First-principles data

At the r2SCAN meta-GGA level, SnZrCu2 (P63/mmc, No. 194) shows a nearest neighbours (Cu–Cu) of 2.48 Å, a nearest neighbours (Cu–Sn) of 2.63 Å and a nearest neighbours (Cu–Zr) of 2.77 Å.

At the r2SCAN+rVV10 level, Bi2GaLa5 (Pbam, No. 55) shows a nearest neighbours (La–Ga) of 2.98 Å and a nearest neighbours (La–Bi) of 3.38 Å.

At the r2SCAN meta-GGA level, Ti2SiP3 (P-4m2, No. 115) shows an interband ε2 (3 eV) of 21 and an interband ε2 (5 eV) of 16.

At the r2SCAN meta-GGA level, Al2Pd3Ti (P4/mmm, No. 123) shows a calculated band gap of 0.00 eV.

At the r2SCAN meta-GGA level, Sn3CaSr (Cmcm, No. 63) shows a field gradient Vzz (Sr) of -2.94 ×10²¹ V/m², a field gradient's asymmetry (Sr) of 0.31, a quadrupole coupling size (Sr) of 21.7 MHz, a highest NQR line (Sr) of 3.58 MHz, a field gradient Vzz (Ca) of 0.56 ×10²¹ V/m² and a field gradient's asymmetry (Ca) of 0.59.

According to r2SCAN meta-GGA, the (310) surface of SnSi7 (P-43m) has a surface energy of 1.38 J/m2.

At the DFT (PBEsol) level, RuSi2 (Fm-3m, No. 225) shows a volume of 14.9 Å³/atom.

According to HSE06 hybrid DFT, ordered LiTlS0.5Te1.5 (C2, No. 5) ((001) plane strained biaxially by +0.5%) has a volume of 31.3 Å³/atom.

According to r2SCAN meta-GGA, Sc4NiZnGa2 (R-3m) has a shear modulus of 50.0 GPa, a Young's modulus of 127 GPa, a Poisson ratio of 0.27, a density of 5.16 g/cm³, a hydrostatic bulk modulus of 92.7 GPa and a universal anisotropy index of 0.77.

At the MACE-MPA-0 (machine-learned potential) level, Pt2SnGeO2 (Pc) (2 + 2 superlattice) shows an energy of formation of -0.72 eV/atom.

At the r2SCANh level, barium metaniobate (Pmma, No. 51) shows an energy of formation of -3.10 eV/atom.

According to DFT-LDA, SnRh5 (Cmmm, No. 65) has a volume of 14.1 Å³/atom.

According to r2SCAN+rVV10 with HSE06 band edges, Fm-3m Ba2MgWO6(100) on Fd-3m Si(110), fit 2 has a valence offset (film less substrate) of -3.57 eV and a conduction offset (film less substrate) of -0.402 eV.

At the r2SCAN+rVV10 level, InSr2SbS5 (Cmc21, No. 36) shows a density of 4.30 g/cm³.

At the r2SCAN meta-GGA level, AgPd3B (Pm-3m, No. 221) shows a reflectance (450 nm) of 60 %, a reflectance (550 nm) of 67 %, a reflectance (633 nm) of 66 % and a reflectance (650 nm) of 65 %.

According to HSE06 hybrid DFT, the (001) surface of BaFe2(SeO3)4 (P2/c) (ending in O (out of SeO) over half a plane of Ba, Se (out of SeO) and O, from the bulk band edges) has a surface ionization energy of 7.28 eV.

According to r2SCAN meta-GGA, ZnSc2La (P4/mmm, No. 123) has a mean Bader charge (La) of -0.21 e, a mean Bader charge (Sc) of 0.99 e and a mean Bader charge (Zn) of -1.77 e.

According to r2SCAN+rVV10, CsCuNpS3 (Cmcm) has a bulk over shear modulus of 1.53, a longitudinal sound speed of 3.59 km/s, a transverse sound speed of 2.12 km/s, a mean sound speed of 2.35 km/s, a Debye temperature of 237 K and a minimum lattice thermal conductivity of 0.50 W/(m K).

At the r2SCAN meta-GGA level, SrP6N12H4 (Fmm2, No. 42) shows an energy above hull of 0.0 meV/atom, a cohesive energy of 4.55 eV/atom and a density of 3.00 g/cm³.

At the HSE06 with spin-orbit coupling level, In2Li2GeS6 (Cc, No. 9) (structure relaxed at the r²SCAN level) shows a calculated least direct gap of 3.12 eV. When In2Li2GeS6 (Cc) is measured, the band gap is 3.45 eV (powder).

At the MACE-MPA-0 (machine-learned potential) level, ordered Mg0.8Hg0.2Se0.4Te0.6 (Imm2, No. 44) shows a bulk modulus of 39 GPa.

At the PBE0 level, B on Mg's site next to N on O's site in MgO (Fm-3m) (remark: B_Mg–N_O(+4) has rearranged away from the named sites; B_Mg–N_O(+4) may not be converged) shows a metastable transition level above valence band (+4/+3) of 1.74 eV.

According to r2SCAN meta-GGA, Sn4(C2O4)(PO4)2 (P21/c) has a strongest infrared line of 1034 cm-1, a strongest infrared line's intensity of 2526 km/mol, a total infrared intensity of 17020 km/mol and a highest polar longitudinal frequency of 1660 cm-1.

At the r2SCAN+rVV10 and r2SCAN level, β-indium monoselenide (P63/mmc, No. 194) shows a strongest Raman line of 114 cm-1, a strongest Raman line percent of area of 91, a strongest Raman line efficiency of 9800 ×10⁻⁹ per cm per sr, a total Raman efficiency of 11000 ×10⁻⁹ per cm per sr and a mean electronic permittivity of 7.08. In experiments on InSe (P63/mmc), the electronic permittivity is 6.7 (β, in the basal plane, 298 K, Lorentz oscillator reflectance fit).